Within PBEsol, LiV2Co2Pd7 [P4/mmm] is found to have an atomic volume of 13.2 Å³ per atom. Sc2ZrPd4Si4 [Immm] was studied in r2SCAN, where its real part ε1 of the complex permittivity for 633 nm light equals 3.1 and its dielectric loss factor ε″ at 633 nm wavelength equals 19. Within r²SCAN+rVV10, Tl2AuSbBr6 [P1, triclinic] is found to have an E above hull of 50 meV per atom, a cohesive energy per atom of 2.67 eV per atom, a ρ of 6.10 g/cc and a formation enthalpy with spin-orbit coupling of -0.602 eV per atom. Within HSE06+D3, C18Br2F10N2S2 [P21/c, monoclinic] (at 8 GPa) is found to have a calculated band-gap energy of 2.48 eV. Mg3Ga2Al2 [Immm, orthorhombic] was studied in r2SCAN, where its atomic volume equals 18.6 Å³ per atom. Positive charge carriers (holes) in Sc2SiS [R-3m, rhombohedral] was studied in r²SCAN with spin–orbit coupling (remark: The undoped crystal's own electrons and holes change the coefficient by 10 μV/K or more up to 10²¹ per cm³ at 300 K, up to 10²¹ at 600 K and up to 10²¹ at 900 K, and the second set's often at heavier doping and lower temperature too. Those values, of which some even have their sign reversed, hang on the overlap, and on giving electrons and holes the same relaxation time. r2SCAN can close a real gap. HSE06 gives these bands no gap), where its absolute Seebeck coefficient S(T = 900 K) at doping level N = 1e+18 cm⁻³ equals -16 μV/K, its absolute Seebeck coefficient S(T = 900 K) at doping level N = 1e+19 cm⁻³ equals -16 μV/K, its absolute Seebeck coefficient S(T = 900 K) at doping level N = 1e+20 cm⁻³ equals -16 μV/K and its absolute Seebeck coefficient S(T = 900 K) at doping level N = 1e+21 cm⁻³ equals -11 μV/K. Within r2SCAN, BaSr3Sn2Te6 [Cm] is found to have a calculated band-gap energy of 1.66 eV. Ti2Ir5ZnB2 [P4/mbm, tetragonal] was studied in r2SCAN, where its ħω_p equals 2.23 eV, its RMS Fermi velocity equals 3.49 ×10⁵ m/s, its bulk resistivity × electron mean free path equals 37.4 ×10⁻¹⁶ Ω m², its minimum plasma energy ħω_p equals 0.68 eV, its maximum plasma energy ħω_p equals 3.74 eV and its ρ × λ (best axis) equals 14.0 ×10⁻¹⁶ Ω m². Within r2SCAN, BaIn2O4 [P21/m] is found to have a calculated band-gap energy of 2.80 eV. Experimentally, BaIn2O4 (monoclinic, P21/c) has a band gap of 2.8 eV (powder, diffuse reflectance). Within r2SCAN, Zr4In3 [P6/mmm, hexagonal] is found to have an elastic modulus c11 of 211 GPa, an elastic modulus c12 of 50.4 GPa, an elastic modulus c13 of 53.0 GPa, an elastic modulus c33 of 206 GPa and an elastic modulus c44 of 70.6 GPa. Within r2SCAN, Zr3RuRh2Ga3 [P-62m] is found to have an imaginary part of the dielectric constant due to interband transitions at 3 eV of 22 and an imaginary part of the dielectric constant due to interband transitions at 5 eV of 14. Cd3BeTe4 [Pmn21, orthorhombic] was studied in r²SCAN+rVV10, where its K0 equals 46 GPa. Ra2PtCmO6 [Fm-3m, cubic] was studied in r2SCAN, where its perceptual lightness L* equals 46, its CIELAB a* equals -3, its CIE 1976 b* coordinate equals -13 and its colour coordinate C* (CIELAB) equals 14. Mn3Au4O8 [P41212, tetragonal] was studied in r²SCAN+U, where its largest local moment equals 2.86 μB, its magnetisation μ0M equals 0.55 T and its energy change from FM to the most stable non-FM ordering equals 10 meV per magnetic atom. Within HSE06, rock-salt gallium mononitride (remark: doubtful: it includes the strain energy of another functional's geometry) is found to have a total energy per atom referenced to the wurtzite (B4) structure of 484.8 meV per atom. AuAlZn [P4/nmm, tetragonal] ((3+3) SL) was studied in r2SCAN, where its density of electronic states g(E) within roughly 0.4 eV on either side of the Fermi level equals 0.323 states/eV per atom. half-Heusler ZrCoBi (at 600 kelvin) was studied in r2SCAN, where its upper cut-off frequency enclosing 50% of the integrated spectral thermal conductivity κ(ω) equals 71 cm^-1 and its upper cut-off frequency enclosing 90% of the integrated spectral thermal conductivity κ(ω) equals 164 cm^-1. Se on O's site in β-Ga2O3 [C2/m] (site 4i at 0.16 0 0.61) was studied in HSE06 (remark: further charges may be stable), where its charge-state transition level (2+/4+) referenced to the VBM equals 1.22 eV, its charge-state transition level (2+/4+) under the CBM equals 2.99 eV, its charge-state transition level (0/2+) referenced to the VBM equals 1.67 eV and its charge-state transition level (0/2+) under the CBM equals 2.54 eV. Within r²SCAN+rVV10, ordered LaTe0.5S0.5 [R-3m, rhombohedral] is found to have a lanthanum 5d occupation number per atom of 2.1, a lanthanum 4f occupation number per atom of 0.2, a barycentre of the filled part of the La 4f band referenced to the Fermi energy of -2.36 eV, a tellurium 5s occupation number per atom of 1.6, a barycentre of the filled part of the Te 5s band referenced to the Fermi energy of -12.03 eV and a tellurium 5p occupation number per atom of 4.4. Within rev-vdW-DF2, rutile SnO2 [P42/mnm] (+3.6% shear strain between [001] and [110]) is found to have a lowest zone-center optical phonon frequency (negative if imaginary) of 95.18 cm^-1. Within PET-MAD-S 1.6 (machine-learned potential), BaSrAg2P2 [P-3m1] is found to have an elastic constant C44 of 32.02 GPa, a ν_VRH of 0.231, a longitudinal acoustic velocity (polycrystalline average) of 4.312 km s⁻¹, a transverse elastic wave velocity in the polycrystal of 2.550 km s⁻¹ and a Debye temperature from elastic constants of 288.8 K. ScZrCoIr [F-43m] was studied in r2SCAN (remark: metallic, and in good metals electrons carry most of the heat), where its B/G ratio equals 2.12, its speed of longitudinal sound waves equals 5.17 km s⁻¹, its shear wave velocity equals 2.78 km s⁻¹, its average speed of sound equals 3.11 km s⁻¹, its Debye temperature equals 361 K and its κph,min equals 0.91 W/(m K). β-divanadium pentoxide was studied in DD-r²SCANH, where its calculated largest eigenvalue gap in the neighborhood of the Fermi level equals 3.160 eV and its calculated HOMO-LUMO gap equals 3.160 eV. In experiments on V2O5 (Pmmn), the band gap is 2.35 eV. YPd9Ga2 [P4/mmm] was studied in r2SCAN, where its elastic modulus c11 equals 192 GPa, its elastic modulus c12 equals 138 GPa, its elastic modulus c13 equals 146 GPa, its elastic modulus c33 equals 195 GPa, its elastic modulus c44 equals 75.7 GPa and its elastic modulus c66 equals 61.1 GPa.